When C9H13N5O5 [#4] is calculated with r2SCAN+rVV10, the energy above hull is 229 meV/atom, the cohesive energy is 4.67 eV/atom and the density is 1.63 g/cm³. When FrCr5Se8 [#12] is calculated with DFT-r2SCAN, the magnetic moment is 1.07 μB/atom. When Ca2HfS4 [#65] is calculated with DFT-r2SCAN, the mean phonon frequency (Ca) is 188 cm-1, the mean phonon frequency (Hf) is 107 cm-1 and the mean phonon frequency (S) is 239 cm-1. In the lab, Ca2ZnSi2O7 (P-421m) shows a volume of 12.80 Å³/atom (diffraction). When Ca2ZnSi2O7 [P-421m] (compare: mixture) is calculated with DFT (LDA), the volume in LDA is 12.12 Å³ per atom and the formation energy in LDA is -3.075 eV per atom. When Rh5Pt [P4/mmm] is calculated with DFT-r2SCAN, the electrons per atom (filled shells, Rh 4d) is 8.1, the band centre from the Fermi level (filled shells, Rh 4d) is -3.10 eV, the electrons per atom (filled shells, Pt 5d) is 8.8 and the band centre from the Fermi level (filled shells, Pt 5d) is -3.87 eV. When Sr3TiSiO7 [#107] is calculated with r2SCAN+rVV10, the volume is 12.0 Å³/atom. When a random solid solution of Ba2Sn0.389Zr0.611O4 [#139] is calculated with DFT-HSE06, the calculated band gap with spin-orbit coupling is 4.97 eV, the calculated least direct gap is 5.21 eV and the calculated gap bowing is -0.89 eV. When BaMgNF [#129] is calculated with DFT-PBEsol, the lowest optical phonon at the zone centre (negative if imaginary) is 42.14 cm⁻¹, the mean electronic relative permittivity is 4.664, the long-wavelength refractive index (mean over directions) is 2.160 and the birefringence (extraordinary less ordinary index) is -0.084. When CrP2 [#12] is calculated with r2SCAN with spin–orbit coupling (remark: The undoped crystal's own electrons and holes change the coefficient by 10 μV/K or more up to 10²¹ per cm³ at 300 K, up to 10²¹ at 600 K and up to 10²¹ at 900 K, and the second set's often at heavier doping and lower temperature too. Those values hang on the overlap, and on giving electrons and holes the same relaxation time. r2SCAN can close a real gap. HSE06 gives these bands no gap), the undoped conductivity over relaxation time (300 K) is 98 ×10¹⁸ per Ω m s, the undoped conductivity over relaxation time (600 K) is 97 ×10¹⁸ per Ω m s and the undoped conductivity over relaxation time (900 K) is 98 ×10¹⁸ per Ω m s. We ran r2SCAN+rVV10 on a hole trapped by its own lattice distortion in ordered MoSe1.5S0.5 [#156] (remark: no self-trapped carrier was found) and found that its trapping energy is 0.00 eV. We ran SevenNet-l3i5 (machine-learned potential) on NaAgF6 [#148] (+2% strain along [1-100], no Poisson relaxation) and found that its energy relative to the unstrained cell is 0.282 meV/atom and its uniaxial stress, positive in tension is 0.300 GPa. When V6C3N [#146] is calculated with DFT-r2SCAN, the elastic constant (C15) is 2.6 GPa.